{"compound": "orthorhombic ScNiC2", "space_group": "Amm2, #38", "method": "r2SCAN meta-GGA", "elastic stiffness C44 [GPa]": 145, "elastic stiffness C55 [GPa]": 82.1, "elastic stiffness C66 [GPa]": 73.4}
{"compound": "cubic Ga4AsP3", "space_group": "P-43m, #215", "method": "HSE06 hybrid DFT", "mean atomic volume [Å3/atom]": 21.0}
{"compound": "In0.8125Al0.1875P–InP heterointerface, strained to InP (001)", "method": "HSE06 with spin–orbit coupling", "band offset CBM(InP) − CBM(In0.8125Al0.1875P) [eV]": -0.250, "band offset VBM(In0.8125Al0.1875P) − VBM(InP) [eV]": -0.041, "calculated energy gap of In0.8125Al0.1875P [eV]": 1.676, "calculated energy gap of InP [eV]": 1.384}
{"compound": "cubic K4BaU3O12", "space_group": "Im-3m, #229", "system": "mobile electrons", "method": "r2SCAN with spin–orbit coupling", "remark": "The undoped crystal's own electrons and holes change the coefficient by 10 μV/K or more up to 10¹⁸ per cm³ at 900 K, and the second set's often at heavier doping and lower temperature too. Those values hang on the gap, and on giving electrons and holes the same relaxation time. r2SCAN usually makes a gap too narrow; The electrons are so heavy that they may hop rather than move in bands, which the calculation assumes", "thermopower at room temperature for a doping level of 1e+18 cm⁻³ [uV/K]": -769, "thermopower at room temperature for a doping level of 1e+19 cm⁻³ [uV/K]": -571, "thermopower at room temperature for a doping level of 1e+20 cm⁻³ [uV/K]": -372, "thermopower at room temperature for a doping level of 1e+21 cm⁻³ [uV/K]": -178}
{"compound": "monoclinic ZrMnSb2", "space_group": "C2/m, #12", "method": "r2SCAN meta-GGA", "4d-projected electron count per Zr site in the occupied bands": 3.2, "centre of gravity of the occupied Zr 4d states with respect to the Fermi energy [eV]": -2.12, "3d-projected electron count per Mn site in the occupied bands": 5.6, "centre of gravity of the occupied Mn 3d states with respect to the Fermi energy [eV]": -3.07, "5s-projected electron count per Sb site in the occupied bands": 1.7, "centre of gravity of the occupied Sb 5s states with respect to the Fermi energy [eV]": -9.48}
{"compound": "tetragonal Pd2InSn", "space_group": "P4/mmm, #123", "system": "in the Pd2InAl lattice", "method": "vdW-DF-cx", "N(E) within ~0.2 eV of EF [states/eV per atom]": 0.290}
{"compound": "hexagonal BaInSi", "space_group": "P6_3/mmc, #194", "method": "r2SCAN meta-GGA", "Fermi-level density of states [per eV per atom]": 0.48}
{"compound": "cubic GaAs(111)B on a rhombohedral SrUO4(01-12) substrate", "method": "r2SCAN+rVV10 with HSE06 band edges", "band offset VBM(GaAs) − VBM(SrUO4) [eV]": 2.79, "band offset CBM(GaAs) − CBM(SrUO4) [eV]": 0.73}
{"compound": "amorphous 51TiO2–49TeO2 (mol%)", "method": "r2SCAN+rVV10", "remark": "a learned potential made the glass; this method failed its lab check; its conductivities tend to be low", "thermal conductivity at room temperature from Allen-Feldman theory [W/(m K)]": 0.718, "thermal diffusivity at room temperature [mm²/s]": 0.316}
{"compound": "monoclinic MgZnSi2As4", "space_group": "Pc, #7", "method": "PET-OMat-S (machine-learned potential)", "remark": "without LO-TO splitting", "highest optical phonon frequency at Γ [cm^-1]": 391}
{"compound": "tetragonal Ru2Zn2P", "space_group": "P4/mbm, #127", "method": "r2SCAN meta-GGA", "interband contribution to ε2 at 3 eV": 14, "interband contribution to ε2 at 5 eV": 10}
{"compound": "tetragonal FeRhIr2", "space_group": "P4/mmm, #123", "method": "r2SCAN meta-GGA", "3d-projected electron count per Fe site in the occupied bands": 6.5, "centre of gravity of the occupied Fe 3d states with respect to the Fermi energy [eV]": -3.57, "4d-projected electron count per Rh site in the occupied bands": 8.1, "centre of gravity of the occupied Rh 4d states with respect to the Fermi energy [eV]": -3.24, "5d-projected electron count per Ir site in the occupied bands": 7.9, "centre of gravity of the occupied Ir 5d states with respect to the Fermi energy [eV]": -3.56}
{"compound": "(010) monoclinic Bi4FeS7 surface", "space_group": "C2/m, #12", "system": "Bi4FeS7 termination above Bi4FeS7", "method": "r2SCAN meta-GGA", "Fe surface-atom displacement along the outward normal, referenced to the slab center [Å]": -0.69}
{"compound": "orthorhombic IrPtSn2", "space_group": "Pmma, #51", "method": "r2SCAN meta-GGA", "rigidity modulus [GPa]": 55.7, "E-modulus [GPa]": 149, "Poisson's ratio": 0.34, "density ρ [g cm⁻³]": 13.1, "hydrostatic bulk modulus [GPa]": 156, "universal anisotropy index A^U": 1.5}
{"compound": "trigonal BaCa2MgSi2O8", "space_group": "P-3, #147", "system": "Ca monovacancy (VCa), in the growth environment that most promotes this defect", "method": "r2SCAN with HSE06 band edges", "E_form at the VBM (q = +2) [eV]": 3.52, "E_form at the VBM (q = +1) [eV]": 4.47, "E_form at the VBM (q = 0) [eV]": 4.20, "E_form at the VBM (q = -1) [eV]": 4.58, "E_form at the VBM (q = -2) [eV]": 6.58}
{"compound": "orthorhombic LaGe5", "space_group": "Immm, #71", "method": "r2SCAN meta-GGA", "electron-phonon coupling strength": 1.09, "share of the total EPC constant due to the three lowest-frequency phonon branches [%]": 43, "Tc [K]": 7.7, "anisotropic Tc [K]": 8.0, "McMillan superconducting critical temperature [K]": 7.8, "Tc^AD [K]": 8.4, "measured": "superconducting temperature 7 K (by magnetic susceptibility and resistivity, on a powder)"}